Simulation summary

r2SCAN+rVV10 run on C8H2Br4S2 (C2/c, No. 15) finished: m_h* (∥ b) = 2.8 m_0, hole effective mass at 5° from [101] = 43 m_0
PBEsol+DMFT run on ZnHgTi2O6 (R3, No. 146) finished: long-time d-shell moment in the paramagnet (maximum over sites) = 0.000 Bohr magnetons, highest instantaneous on-site magnetic moment of the d electrons = 1.173 Bohr magnetons
r²SCAN run on wurtz-stannite Cu2FeSiS4(0 1 0) surface, Cu2S2 termination above SiS finished: surface relaxation Δz of the outer Cu atoms (relative to the slab center, outward positive) = -0.56 Å, surface relaxation Δz of the outer S atoms (relative to the slab center, outward positive) = 0.10 Å
r2SCAN with HSE06 band edges run on alpha-rhombohedral boron, Li_i defect, in the growth that favours it most (remark: further charges may be stable) finished: formation energy in the +1 charge state with the Fermi level at the valence band maximum = 0.41 eV
r2SCAN+rVV10 run on La4AsP2N (Cmcm, No. 63) finished: elastic constant C44 = 18.7 GPa, elastic constant C55 = 38.6 GPa, elastic constant C66 = 44.8 GPa
r²SCAN run on CaPd2P2 (P4/mmm, No. 123) finished: 300 K lattice-scattering resistivity in the basal plane = 23.32 micro-ohm cm, phonon resistivity ρ_ph parallel to c at room temperature = 20.87 micro-ohm cm, e-ph coupling constant = 0.576, electron mean free path at room temperature = 9.562 nm [measured: CaPd2P2 (I4/mmm): electron–phonon coupling constant 0.46 (single crystal, by McMillan's formula)]
r²SCAN run on MgCoIn2 (Cmcm, No. 63) finished: bulk modulus B = 66 GPa
r²SCAN run on U2Rh2In(1 0 0) surface (P4/mbm, No. 127), 11.3 Å film (remark: doubtful) finished: work function = 3.17 eV
r²SCAN run on BaZn2Ga3 (P6/mmm, No. 191) finished: mean Bader atomic volume of barium = 26.2 Å3, mean Bader atomic volume of zinc = 17.0 Å3, mean Bader atomic volume of gallium = 21.2 Å3
HSE06 run on pyrochlore manganese pyroantimonate finished: calculated energy band gap = 1.68 eV
r2SCAN+rVV10 run on C6H9N3O5S (Cc, No. 9) finished: elastic constant C11 = 27.2 GPa, elastic constant C12 = 19.1 GPa, elastic constant C13 = 17.6 GPa, elastic constant C22 = 40.6 GPa, elastic constant C23 = 20.7 GPa, elastic constant C33 = 22.3 GPa
r²SCAN run on MnFe14Zn (Cmmm) finished: orbital-resolved DOS at E_F for Mn 3d (eV⁻¹ per Mn atom) = 0.87, orbital-resolved DOS at E_F for Fe 3d (eV⁻¹ per Fe atom) = 0.65, orbital-resolved DOS at E_F for Zn 3d (eV⁻¹ per Zn atom) = 0.024
r²SCAN run on YCu5Au7 (Imm2, No. 44) finished: calculated SOC-corrected band gap = 0.00 eV
r2SCAN+U+rVV10 run on CsCuMnBr6 (P1, No. 1) finished: total magnetic moment per atom = 0.33 μB per atom
r2SCAN shifted to the HSE06 gap run on YBeF5 (C2/c) finished: photon energy at which the direct absorption coefficient reaches 1 μm⁻¹ = 10.24 eV, calculated energy difference ΔE (absorption onset minus band gap) = 0.40 eV, photon energy at which the direct absorption coefficient reaches 10 μm⁻¹ = 10.62 eV, α at 589 nm (direct transitions only) = 0.00 per μm, limiting efficiency of a 0.5-micrometre-thick solar cell based on the direct absorption spectrum = 0.0 %
r²SCAN run on Cu2FeGa (P4/mmm, No. 123) finished: Ga-site V_zz = 5.06 ×10²¹ V/m², η_Q(Ga) = 0.00, magnitude of C_Q(Ga) = 20.9 MHz, highest Ga NQR frequency = 10.5 MHz
r2SCAN+rVV10 run on ZnAmCl4 (I41/a) finished: convex hull distance ΔE_hull = 22 meV per atom, cohesive energy = 3.60 eV/atom, D_calc = 5.11 g/cc, SOC-corrected formation energy = -1.966 eV/atom
r²SCAN run on anatase titania, N_O-Mg_Ti complex finished: metastable (3+/4+) charge transition level above the VBM = 0.46 eV, metastable (2+/3+) charge transition level above the VBM = 1.67 eV, metastable (+/2+) charge transition level above the VBM = 1.63 eV, metastable (0/+) charge transition level above the VBM = 1.49 eV, metastable (-/0) charge transition level above the VBM = 2.06 eV, metastable (2-/-) charge transition level above the VBM = 1.39 eV
r²SCAN run on NbRhAu (I4mm), (100) surface, 8.4 Å film finished: calculated energy band gap = 0.00 eV
r2SCAN+rVV10 with HSE06 band edges run on zinc-blende indium(III) arsenide, P_In defect (remark: further charges may be stable) finished: (+/2+) charge transition level above the VBM = 0.37 eV, (+/2+) charge transition level below the CBM = 0.06 eV
GGA-PBEsol run on Ba3Sc2Bi4 (C2/m), (010) surface, 9.9 Å film finished: calculated smallest direct gap = 0.336 eV
r²SCAN run on NaBaB9O15 (R3c, No. 161) finished: magnitude of C_Q(Ba) = 82.8 MHz, highest Ba NQR frequency = 41.4 MHz
r²SCAN run on ordered Hf0.5Zr4.5Sn (P4/mmm, No. 123) finished: real relative permittivity (n² − k²) at 633 nm = -2.2, imaginary part of the dielectric function at 633 nm = 20
rev-vdW-DF2 run on ordered PtS0.75Se1.25, atomically thin sheet (remark: doubtful) finished: electron affinity = 4.33 eV
r²SCAN run on TiSnF6 (P1), (1-10) surface finished: surface energy σ = 0.10 J/m^2
r2SCAN and r2SCAN+rVV10 run on BaLaCuTe2Se (Cmcm, No. 63) finished: highest polar LO phonon frequency = 205 cm^-1
r2SCAN with HSE06's shift run on As19Sb42Se39 glass (remark: a learned potential made the glass) finished: refractive index at 1550 nm = 3.962
r²SCAN run on PdCu2Zn4 (I4/mmm) finished: mean Bader charge on palladium atoms = -0.63 e, mean Bader charge on copper atoms = -0.20 e, mean Bader charge on zinc atoms = 0.26 e
r2SCAN+rVV10 run on CdTe(100)/RuTe2(100) finished: work of separation = 0.76 J/m^2, smallest cross-interface atomic separation = 2.84 Å, interface dipole = -0.22 eV
r²SCAN run on AgCuCdGeS4 (I-4, No. 82) finished: D_calc = 4.726 g/cc, mean NN distance = 2.328 Å, a-axis lattice constant = 5.611 Å, unit-cell edge length c = 10.82 Å, mean distance between the cadmium site and the 4 closest atoms = 2.569 Å
r²SCAN run on FeCo2Al8 (Immm) finished: mean Bader charge on iron atoms = -2.13 e, mean Bader charge on cobalt atoms = -3.82 e, mean Bader charge on aluminum atoms = 1.22 e
r²SCAN run on Ba3SrMo4O16(0 1 1) surface (P1, No. 1), 2 O termination above 2 O and BaSrMo2, from the bulk band edges finished: surface electron affinity = 3.06 eV